| crystal | space group | case | functional | volume per atom [Å³ per atom] | lab value |
|---|---|---|---|---|---|
| Ir31Cu | Pm-3m | no spin | r2SCAN | 14.1 | - |
| PdRb$_2$F$_6$ | Fm$\bar{3}$m, No. 225 | - | PBEsol | 17.4 | volume = 17.48 Å³/atom (diffraction) |
| BeNaSb | P6$_3$/mmc, No. 194 | - | r²SCAN+rVV10 | 22.7 | volume = 23.10 Å³/atom (diffraction) |
| CuAu$_7$ | Fm$\bar{3}$m, No. 225 | - | vdW-DF3-opt1 | 16.7 | - |